compound & space group & system & theory & remark & result & lab value \\
\hline
TaNiRuPd & No. 47 & - & r²SCAN & - & convex hull distance ΔE$_{hull}$ 47 meV/atom; atomisation energy per atom 6.07 eV/atom; density of states at the Fermi energy 0.54 per eV per atom; Sommerfeld constant without mass enhancement 5.08 mJ/(mol K²); theoretical density 13.32 g/cm^3; formation energy with SOC -0.323 eV/atom & - \\
Ca$_{3}$Al$_{3}$N$_{5}$ & No. 2 & - & r²SCAN+rVV10, harmonic & - & ratio of upper to lower edge energy of the lowest-energy phonon gap with the r2SCAN meta-GGA (taken as 1 if gapless) 1; zero-point energy (r2SCAN) 76.4 meV/atom; vib. entropy (298 K, r2SCAN) 179 J/(mol K) & - \\
WIrCo$_{2}$ & No. 63 & (010) plane strained biaxially by -0.8% & PBEsol+DMFT & - & Sommerfeld coefficient γ 13.164 mJ/(mol K²) & - \\
MgLaNi$_{2}$Ga$_{2}$ & No. 164 & - & PBEsol+DMFT & - & Sommerfeld coefficient γ 9.756 mJ/(mol K²) & - \\
IrPd$_{2}$Zn & No. 139 & - & PBEsol+DMFT & - & Sommerfeld coefficient γ 11.296 mJ/(mol K²) & - \\
Ba$_{2}$Ni$_{2}$In$_{3}$ & No. 12 & - & r²SCAN & - & convex hull distance ΔE$_{hull}$ 147 meV/atom; atomisation energy per atom 3.24 eV/atom; density of states at the Fermi energy 0.60 per eV per atom; Sommerfeld constant without mass enhancement 9.87 mJ/(mol K²); theoretical density 6.78 g/cm^3 & - \\
MnB4 & Pnnm & - & r²SCAN & - & mean atomic volume V$_{at}$ (T = 300 K) 7.29 Å³/atom; density at room temperature 4.47 g/cm^3; bulk modulus without zero-point or thermal effects 272 GPa; B(0 K) 262 GPa; B(300 K) 260 GPa; Cp at room temperature 71.0 J/(mol K) & MnB4 (C2/m): volume 7.33 Å³/atom (diffraction), density 4.45 g/cm³ (X-ray density); MnB4 (monoclinic, Peierls-distorted, P21/c): bulk modulus 254 GPa (synchrotron powder X-ray diffraction in diamond anvil cell) \\
Pt$_{2}$ZnGa$_{2}$ & No. 164 & - & r²SCAN & - & convex hull distance ΔE$_{hull}$ 0.0 meV/atom; atomisation energy per atom 4.34 eV/atom; density of states at the Fermi energy 0.28 per eV per atom; Sommerfeld constant without mass enhancement 3.25 mJ/(mol K²); theoretical density 12.23 g/cm^3; formation energy with SOC -0.609 eV/atom & - \\
CaVTeO$_{6}$ & No. 163 & - & r²SCAN & - & S$_{vib}$(50 K) 10.8 J/(mol K); S$_{vib}$(100 K) 39.6 J/(mol K); S$_{vib}$(200 K) 104.4 J/(mol K); S$_{vib}$(298 K) 162.9 J/(mol K); S$_{vib}$(600 K) 294.3 J/(mol K); S$_{vib}$(1000 K) 403.2 J/(mol K) & - \\
TmPdSn & No. 62 & - & r²SCAN & 4f levels left out & convex hull distance ΔE$_{hull}$ 15 meV/atom; density of states at the Fermi energy 0.39 per eV per atom; Sommerfeld constant without mass enhancement 2.73 mJ/(mol K²); theoretical density 10.23 g/cm^3; formation energy with SOC -0.958 eV/atom & - \\
Nd2BiO2 & I4/mmm & - & r²SCAN & 4f levels left out & convex hull distance ΔE$_{hull}$ 0.0 meV/atom; density of states at the Fermi energy 0.14 per eV per atom; Sommerfeld constant without mass enhancement 1.65 mJ/(mol K²); theoretical density 7.83 g/cm^3; formation energy with SOC -2.818 eV/atom & - \\
La$_{3}$Sb$_{2}$Se & No. 164 & - & r²SCAN+rVV10 & - & convex hull distance ΔE$_{hull}$ 6 meV/atom; atomisation energy per atom 5.27 eV/atom; density of states at the Fermi energy 0.34 per eV per atom; Sommerfeld constant without mass enhancement 4.80 mJ/(mol K²); theoretical density 6.29 g/cm^3; formation energy with SOC -1.780 eV/atom & - \\
Pt$_{8}$In$_{2}$Sb & No. 123 & - & r²SCAN & - & convex hull distance ΔE$_{hull}$ 0.0 meV/atom; atomisation energy per atom 5.22 eV/atom; density of states at the Fermi energy 0.48 per eV per atom; Sommerfeld constant without mass enhancement 12.3 mJ/(mol K²); theoretical density 16.95 g/cm^3; formation energy with SOC -0.383 eV/atom & - \\
GeMoO4 & I41md & - & r²SCAN+U & - & C$_{V}$,m at 50 K 8.4 J/(mol K); C$_{V}$,m at 100 K 33.6 J/(mol K); C$_{V}$,m at 200 K 80.4 J/(mol K); C$_{V}$,m at 298 K 107.4 J/(mol K); C$_{V}$,m at 600 K 136.2 J/(mol K); C$_{V}$,m at 1000 K 144.6 J/(mol K) & - \\
LaPdPtSb$_{2}$ & No. 129 & - & r²SCAN & - & convex hull distance ΔE$_{hull}$ 3 meV/atom; atomisation energy per atom 4.75 eV/atom; density of states at the Fermi energy 0.27 per eV per atom; Sommerfeld constant without mass enhancement 3.25 mJ/(mol K²); theoretical density 9.87 g/cm^3; formation energy with SOC -0.975 eV/atom & - \\
Ag$_{14}$AlSi & No. 38 & - & r²SCAN & - & convex hull distance ΔE$_{hull}$ 67 meV/atom; atomisation energy per atom 2.98 eV/atom; density of states at the Fermi energy 0.27 per eV per atom; Sommerfeld constant without mass enhancement 10.1 mJ/(mol K²); theoretical density 9.56 g/cm^3 & - \\